Computed values

formula, symmetry, case, method, volume [A^3/atom], measured
Ir₂CS, P6₃/mmc, -, r2SCAN meta-GGA, 12.9, -
YSi₂, P6/mmm, -, PET-OMat-S (machine-learned potential), 19.1, volume 17.53 Å³/atom (diffraction)
Cs5TaCu2P4, P21/c, -, r2SCAN meta-GGA, 34.0, -
Li₂ZrN₂, P-3m1, -, PET-OMat-S (machine-learned potential), 10.2, -
ErPt₂Si, Pnma, -, GGA-PBE, 17.4, -
CsBiO₂, C2/c, -, r2SCAN meta-GGA, 24.6, -
Mg2ZnO3, P-3m1, -1.5% uniaxial strain along [0001], rigid-ion Morse (force field), 9.3, -
NbMoCN, P3m1, -, PET-OMat-S (machine-learned potential), 10.9, -